Within r2SCAN meta-GGA, V4NiGa in Cmmm, no. 65 is found to have a bulk modulus of 192 GPa.
Within r2SCAN meta-GGA, Mg6AgZn in I4/mmm, no. 139 is found to have a permittivity at 633 nm (ε1) of -32 and a permittivity at 633 nm (ε2) of 16.
Ba3Sc2O5Te in P4/mmm, no. 123 was studied in HSE06 hybrid DFT, where its calculated least direct gap equals 2.73 eV, its calculated band gap with spin-orbit coupling equals 2.43 eV and its calculated least direct gap with spin-orbit coupling equals 2.43 eV.
ordered MgTe0.75S0.25 in P3m1, no. 156 was studied in r2SCAN meta-GGA, where its electronic permittivity equals 4.75.
La2PtCu3Al4 in P-4m2, no. 115 was studied in r2SCAN meta-GGA, where its width of hyperbolic range equals 0.00 eV and its mean interband ε2 from 800 to 2500 nm equals 35.
Within HSE06 hybrid DFT, a (100)-oriented film of dicobalt germanide (about 7 Å thick, with Ni for the outermost Co) (remark: doubtful: the run may have ended in a false, metastable or unconverged electronic or spin state) is found to have a work function of 4.53 eV.
Within r2SCAN+rVV10, BaAgBiTe3 in P2_1/m, no. 11 is found to have a distance to the next valence band of 0.29 eV.
CaPdCu4 in F-43m, no. 216 was studied in r2SCAN meta-GGA, where its formation energy equals -0.21 eV/atom.
Within r2SCAN meta-GGA, CaHfSi2O7 in C2 is found to have a vibrational free energy (50 K) of 85 meV/atom, a vibrational free energy (100 K) of 84 meV/atom, a vibrational free energy (200 K) of 77 meV/atom, a vibrational free energy (298 K) of 63 meV/atom, a vibrational free energy (600 K) of -12 meV/atom and a vibrational free energy (1000 K) of -163 meV/atom.
Within r2SCAN meta-GGA, ScCrAl5 in P4/mmm, no. 123 is found to have a net magnetic moment of 0.00 μB/atom.
Within HISS+SOC, CaZn3Ga in I4mm, no. 107 (on the lattice of SrZn3Ga) is found to have a calculated band gap of 0.00 eV.
L10 CoPt (-2% uniaxial strain along [001]) was studied in GGA-PBEsol, where its density of states within about 0.2 eV of the Fermi level equals 1.138 states/eV per atom, its mean Fermi velocity equals 3.858 10⁵ m/s, its spin polarisation near the Fermi level equals -61.55 %, its largest spin moment on one atom equals 1.860 μB, its energy relative to the unstrained cell equals 4.026 meV/atom and its uniaxial stress, positive in tension equals -4.626 GPa. In the lab, CoPt (P4/mmm) shows an ordered moment of 1.7 μB (for Co, on a powder).
BaAu3Al in Immm, no. 71 was studied in r2SCAN meta-GGA, where its quadrupole coupling size (Al) equals 4.60 MHz and its highest NQR line (Al) equals 1.38 MHz.
The (101) surface of Sc3InO6 in Pcca was studied in r2SCAN meta-GGA, where its surface energy equals 1.37 J/m2.
Within r2SCAN+rVV10, hexagonal GaN (11-20) grown on tetragonal ZrO2 (100) is found to have a work of separation of 1.33 J/m², a shortest distance across of 1.89 Å and an interface dipole of 1.38 eV.
Within r2SCAN+rVV10, Sn(NH2)2F2 in C2/m, no. 12 is found to have a volume of 9.2 Å³/atom. In the lab, Sn(NH2)2F2 (C2/m) shows a volume of 9.46 Å³/atom (293 K, diffraction).
Bi2MgTiO6 in P1 was studied in r2SCAN meta-GGA (remark: signs depend on the cell's orientation), where its second-harmonic coefficient (d16) equals 0.58 pm/V, its second-harmonic coefficient (d23) equals 0.38 pm/V, its second-harmonic coefficient (d14) equals 0.36 pm/V and its second-harmonic coefficient (d13) equals 0.18 pm/V.
BaPbAl4S8 in P422 was studied in AM05, where its volume equals 24.1 Å³/atom.
Within r2SCAN meta-GGA, Ta2NbMo5 in I4/mmm is found to have a permittivity at 633 nm (ε1) of -3.3 and a permittivity at 633 nm (ε2) of 21.
Within r2SCAN-L, ScTaRu in Pmmm, no. 47 (on the lattice of HfScRu) is found to have a density of states within about 0.4 eV of the Fermi level of 0.798 states/eV per atom.
Te vacancy in Rb2YScTe4 in P2/m (site 2n at 0.28 0.5 0.31) was studied in r2SCAN+rVV10 with HSE06 band edges (remark: further charges may be stable), where its zero phonon line (hole capture at charge +1) equals 0.99 eV, its relaxation energy (hole capture at charge +1) equals 0.29 eV, its mean phonon energy (hole capture at charge +1) equals 17 meV, its lower bound on the Huang Rhys factor (hole capture at charge +1) equals 16.8, its classical barrier to nonradiative capture (hole capture at charge +1) equals 0.42 eV and its emission peak if radiative (hole capture at charge +1) equals 0.70 eV.
Within HSE06 hybrid DFT, a tetragonal CuGaTe2 (110)/cubic GaSb (110) stack (remark: this method missed its lab check) is found to have a conduction offset (film less substrate) of 0.25 eV.
Rb2Te2 in Pbam, no. 55 was studied in r2SCAN+rVV10 shifted to the HSE06 gap, where its calculated onset above band gap equals 0.59 eV, its onset of direct absorption at 10 per μm equals 2.30 eV, its direct absorption at 589 nm equals 0.19 per μm and its efficiency of an ideal solar cell 0.5 μm thick by direct absorption equals 13.5 %.
Within HSE06 + spin-orbit coupling, the Zn0.5625Cd0.4375S0.875Te0.125/Hg0.5Zn0.5S0.875Se0.125 interface, pseudomorphic on GaAs(001) is found to have an electron barrier from the first layer into the second of -0.714 eV, a hole barrier from the first layer into the second of 0.131 eV, a calculated first layer's gap of 2.050 eV and a calculated second layer's gap of 1.468 eV.
Within r2SCAN + spin-orbit coupling, Ba4Au2AsP in P2/m (remark: The undoped crystal's own electrons and holes change the coefficient by 10 μV/K or more up to 10¹⁹ per cm³ at 600 K and up to 10²⁰ at 900 K, and the second set's often at heavier doping and lower temperature too. Those values, of which some even have their sign reversed, hang on the gap, and on giving electrons and holes the same relaxation time. r2SCAN usually makes a gap too narrow. HSE06 gives these bands a gap of 0.93 eV) is found to have a undoped conductivity over relaxation time (best conducting, 600 K) of 0.028 ×10¹⁸ per Ω m s, a undoped conductivity over relaxation time (best conducting, 900 K) of 0.45 ×10¹⁸ per Ω m s, a undoped conductivity over relaxation time (second, 600 K) of 0.021 ×10¹⁸ per Ω m s, a undoped conductivity over relaxation time (second, 900 K) of 0.34 ×10¹⁸ per Ω m s, a undoped conductivity over relaxation time (third, 600 K) of 0.021 ×10¹⁸ per Ω m s and a undoped conductivity over relaxation time (third, 900 K) of 0.34 ×10¹⁸ per Ω m s.
Pb4GeSe3Te2 in R3m was studied in GFN1-xTB (tight binding), where its lowest optical phonon at the zone centre (negative if imaginary) equals -110.0 cm⁻¹.
Within r2SCAN+rVV10, the (20-1) surface of Sb2AsS2 in C2/m is found to have a surface energy of 0.27 J/m2.
An excess electron self-trapped as a small polaron in Mg2HgCdSe4 in I-42m, no. 121 was studied in r2SCAN+rVV10 (remark: no self-trapped carrier was found), where its trapping energy equals 0.00 eV.
Ca4TeSIBr in P2/m, no. 10 was studied in HSE06 hybrid DFT, where its formation energy equals -1.60 eV/atom.
RaMn2O3 in Immm, no. 71 was studied in r2SCAN+U, where its electron mass (along c) equals 0.31 m_e, its electron mass (along a) equals 0.35 m_e and its electron mass (along b) equals 0.38 m_e.
ZrCoAl3 in Pnma was studied in r2SCAN meta-GGA, where its colour CIELAB (L*) equals 73, its colour CIELAB (a*) equals 1, its colour CIELAB (b*) equals -2 and its colour CIELAB (C*) equals 2.
Within r2SCAN meta-GGA, the C-In pair (C_O–In_Ga) in beta-gallia in C2/m, no. 12 is found to have a metastable transition level above valence band (+1/0) of 1.39 eV.